First-principles data

r²SCAN run on Zn4Pt2Y3 [C2/m] finished: heat of formation = -0.80 eV/atom
HSE06 with spin–orbit coupling run on Hg2P3Cl [C2/c], hole carriers finished: thermopower at 900 K for a doping level of 1e+18 cm⁻³ = 655 μV/K, thermopower at 900 K for a doping level of 1e+19 cm⁻³ = 457 μV/K, thermopower at 900 K for a doping level of 1e+20 cm⁻³ = 266 μV/K, thermopower at 900 K for a doping level of 1e+21 cm⁻³ = 112 μV/K
r²SCAN run on LiMg3Zn [Cmcm] finished: electric field gradient (EFG) Vzz at lithium nuclei = 0.00 ×10²¹ V/m², electric field gradient (EFG) Vzz at zinc nuclei = 1.24 ×10²¹ V/m², EFG asymmetry parameter η at the Zn site = 0.20, size of the Zn NMR quadrupolar coupling CQ = 3.65 MHz, highest NQR transition frequency for Zn = 1.09 MHz
HSE run on rutile GeO2 [P42/mnm], Al on Ge's site next to N on O's site (remark: Al_Ge–N_O(+4) may not be converged; shallow levels aren't counted) finished: highest stable charge state q_max = 4 e
HSE run on Sn2NpNaCl8 [P-1] finished: calculated minimum direct band gap = 3.33 eV
r2SCAN+U+rVV10 run on cubic double perovskite FeAgCs2Br6 finished: E_hull = 7 meV per atom, density ρ = 4.90 g/cm^3
r2SCAN+rVV10 with HSE06 band edges run on TeO3(10-11) [R-3c]/PbS(100) [Fm-3m] heterojunction finished: valence band offset (TeO3 relative to PbS) = -3.16 eV
r²SCAN run on PdFrIO6 [P312] finished: ab-plane effective electron mass = 2.1 m_0, electron effective mass along c = 11 m_0
r2SCAN+U+rVV10 run on Ag4MnCl6F [F-43m] finished: 4d-projected electron count per Ag site in the occupied bands = 9.8, barycentre of the filled part of the Ag 4d band referenced to the Fermi energy = -2.02 eV, 3d-projected electron count per Mn site in the occupied bands = 5.1, barycentre of the filled part of the Mn 3d band referenced to the Fermi energy = -3.75 eV, 3p-projected electron count per Cl site in the occupied bands = 5.6, barycentre of the filled part of the Cl 3p band referenced to the Fermi energy = -2.91 eV
r²SCAN run on MoTiB3 [Cmcm] finished: unscreened Drude ħω_p = 4.71 eV, minimum unscreened plasma energy over polarizations = 4.41 eV, first (lowest) plasmon energy = 23.90 eV, plasmonic quality factor −ε1/ε2 at 633 nm = 0.07, opaque-surface solar absorptance α_sol = 40 %, visible light transmission (VLT) through a 10 nm film = 22 %
HSE06 with spin–orbit coupling run on Lu2Sr3O6 [I4/mmm], hole carriers finished: maximum power factor divided by relaxation time at room temperature with a Seebeck coefficient magnitude of at least 100 μV/K = 13 ×10¹⁰ W/(m K² s)
r2SCAN+rVV10 and r2SCAN run on ScBiSe3 [R3m] finished: hole–LO-phonon Fröhlich coupling αh = 1.45, hole polaron stabilization energy = 33 meV, polaron mass for holes = 1.1 m_0, effective longitudinal optical phonon frequency = 22 meV
r²SCAN run on Rh3CeBa4O12 [C2/m] finished: heat of formation = -2.28 eV/atom
r²SCAN run on AuNiS2 [R-3m] finished: average Bader volume of Ni = 9.4 Å^3, average Bader volume of Au = 24.0 Å^3, average Bader volume of S = 18.5 Å^3
AM05 run on Sn4Zn3CaSr2 [P-4m2], neutral zinc on the tin site (site 2 of 3), 30 atoms per supercell, pure elements as reference (remark: doubtful: it includes the strain energy of another functional's geometry) finished: defect formation energy = 0.61 eV
HSE run on NiGeF6 [R-3] finished: max. abs. magnetic moment per Ni atom (within atomic spheres) = 1.78 μ_B
RPA+ on r2SCAN's orbitals run on zinc telluride (ZnTe), arsenic interstitial migration, -1 charge state (remark: this method missed its lab check) finished: migration barrier in all three dimensions = 0.40 eV
r²SCAN run on HfZrTa4 [F-43m] finished: d ln M/d ln V = 7.63, bulk modulus = 150 GPa
r²SCAN run on Co5Sc2B4 [Fmmm] finished: resistivity–mean free path product along the worst axis = 24.7 ×10⁻¹⁶ Ω m²
HSE06+D3 run on In2Te [P-3m1] finished: net spin moment = 0.00 μB per atom
r2SCAN+rVV10 shifted to the HSE06 gap run on C12H30N4O4 [P-1] finished: static refractive index n(0) = 1.58, high-frequency dielectric constant = 2.50, real refractive index (589 nm) = 1.60, long-wavelength birefringence = 0.078, 589 nm birefringence = 0.083, Abbe no. = 63
r²SCAN run on LaMg4Ge2 [P42/mnm] finished: density ρ = 4.07 g/cm^3, energy relative to competing phases = 33 meV per atom, cohesion energy = 3.10 eV/atom, density of states at the Fermi level = 0.29 per eV per atom
HSEsol run on BiSeI [Pnma] finished: cell volume per atom = 32.4 Å3/atom [observed: volume 32.34 Å³/atom (293 K, diffraction)]
r²SCAN run on Mg2Cd5Te7 [R3m], uniaxial [0001] strain of -2.4% finished: cell volume per atom = 34.5 Å3/atom
r2SCAN+U run on RuFeSr4O8 [Cmmm] finished: rms vibrational amplitude of strontium along a single axis at T = 0 K = 0.040 Å, rms vibrational amplitude of iron along a single axis at T = 0 K = 0.038 Å, rms vibrational amplitude of ruthenium along a single axis at T = 0 K = 0.029 Å, rms vibrational amplitude of oxygen along a single axis at T = 0 K = 0.061 Å
r²SCAN run on amorphous Mg42Co38Zr20 (remark: a learned potential made the glass) finished: density ρ = 4.814 g/cm^3, mean coordination number = 12.11, bond length averaged over all bonds = 2.900 Å, formation energy = 0.065 eV/atom
r2SCAN with spin–orbit coupling run on Fe2NiP [I-4] finished: orbital magnetic moment of nickel with spins along c = 0.006 μ_B, orbital magnetic moment of nickel with spins along the a axis = 0.010 μ_B
r²SCAN run on FeLaSi [P4/nmm] finished: combined compliance S11 + S12 (0 K) = 10.1 1/TPa, s13(0 K) = -6.42 1/TPa, s33(0 K) = 22.2 1/TPa
r2SCAN+rVV10 run on ordered BaSe0.5S0.5 [R-3m], at T = 300 K finished: κph ∥ a = 5.2 W/m·K, κL,b = 5.2 W/m·K, LTC along the c-axis = 5.6 W/m·K
r2SCAN+U run on langasite TaFe3Ba3Si2O14 finished: magnitude of ms(Fe) with SOC = 3.81 μ_B, net spin magnetic moment including spin–orbit interaction = 5.00 μB per formula unit
r²SCAN run on V2AgO6 [P-1] finished: stiffness coefficient c11 = 248 GPa, stiffness coefficient c12 = 95.3 GPa, stiffness coefficient c13 = 70.6 GPa, stiffness coefficient c22 = 162 GPa, stiffness coefficient c23 = 63.0 GPa, stiffness coefficient c33 = 137 GPa
MACE-MPA-0 (machine-learned potential) run on PtCeSi(1 0 0) slab [I4_1md], 6.1 Å thin film finished: surface energy σ = 1.31 J/m2